{"compound": "BaIr2P2", "space_group": "P3121, No. 152", "method": "r²SCAN", "formation enthalpy [eV atom⁻¹]": -0.98}
{"compound": "V2BeC2", "space_group": "P63/mmc, No. 194", "method": "LDA", "formation enthalpy [eV atom⁻¹]": -0.42}
{"compound": "RbGeClF2", "space_group": "P21/m, No. 11", "method": "r²SCAN+rVV10", "formation enthalpy [eV atom⁻¹]": -2.29}
{"compound": "CaAl2ThO6", "space_group": "R32", "method": "r²SCAN", "formation enthalpy [eV atom⁻¹]": -3.56}
{"compound": "Au2AgSn", "space_group": "P-6m2", "method": "AM05", "formation enthalpy [eV atom⁻¹]": 0.02}
{"compound": "Li2VP2", "space_group": "P-4m2, No. 115", "method": "r²SCAN", "formation enthalpy [eV atom⁻¹]": -0.51}
{"compound": "ordered Sr0.5Ca1.5N3", "space_group": "Cm, No. 8", "method": "r²SCAN", "formation enthalpy [eV atom⁻¹]": -0.66}
{"compound": "Al5C3N", "space_group": "P63/mmc, No. 194", "method": "r²SCAN", "formation enthalpy [eV atom⁻¹]": -0.49}
{"compound": "Cd4SbI5", "space_group": "Cm, No. 8", "method": "r²SCAN", "formation enthalpy [eV atom⁻¹]": -0.58}
{"compound": "CrNbCl6", "space_group": "C2/m, No. 12", "method": "r²SCAN+U+rVV10", "formation enthalpy [eV atom⁻¹]": -1.41}
{"compound": "lanthanum niobate (LaNbO4)", "space_group": "P21, No. 4", "method": "r²SCAN", "formation enthalpy [eV atom⁻¹]": -3.39}
{"compound": "Tl2HgSnSe4", "space_group": "I-42m", "method": "r²SCAN+rVV10", "formation enthalpy [eV atom⁻¹]": -0.44}
{"compound": "ZrNi2Si2", "space_group": "I4/mmm", "method": "PBEsol", "formation enthalpy [eV atom⁻¹]": -0.90}
{"compound": "octalithium plumbate (Li8PbO6)", "space_group": "R-3, No. 148", "method": "HSE06", "formation enthalpy [eV atom⁻¹]": -1.73}
{"compound": "Y3C4H2", "space_group": "Cmmm, No. 65", "method": "r²SCAN", "formation enthalpy [eV atom⁻¹]": -0.45}
{"compound": "Mg5Zn3Ta4O18", "space_group": "P3", "method": "r²SCAN+rVV10", "formation enthalpy [eV atom⁻¹]": -2.83}
{"compound": "Cs3NbSe2S2", "space_group": "Fmm2", "method": "r²SCAN+rVV10", "formation enthalpy [eV atom⁻¹]": -1.42}
{"compound": "SrSbBr2F5", "space_group": "P-1, No. 2", "method": "r²SCAN+rVV10", "formation enthalpy [eV atom⁻¹]": -2.49}
{"compound": "cadmium aluminum selenide (CdAl2Se4)", "space_group": "R-3m, No. 166", "method": "HSEsol", "formation enthalpy [eV atom⁻¹]": -0.85}
{"compound": "demicheleite-(Br) (bismuth sulfobromide)", "space_group": "Pnma, No. 62", "method": "optB86b-vdW", "formation enthalpy [eV atom⁻¹]": -0.59, "measured": "formation enthalpy -168.2 kJ/mol (powder, 298 K, decomposition pressure measurements)"}
{"compound": "La2EuS2F4", "space_group": "I4/mmm", "method": "r²SCAN", "formation enthalpy [eV atom⁻¹]": -3.68}
{"compound": "La2YGa2", "space_group": "P4/mbm, No. 127", "method": "PBEsol", "formation enthalpy [eV atom⁻¹]": -0.50}
{"compound": "BaPtCdIn2", "space_group": "I4mm, No. 107", "method": "r²SCAN", "formation enthalpy [eV atom⁻¹]": -0.60}
{"compound": "Li5Lu5Mg2O12", "space_group": "Pmma, No. 51", "method": "r²SCANh", "formation enthalpy [eV atom⁻¹]": -3.14}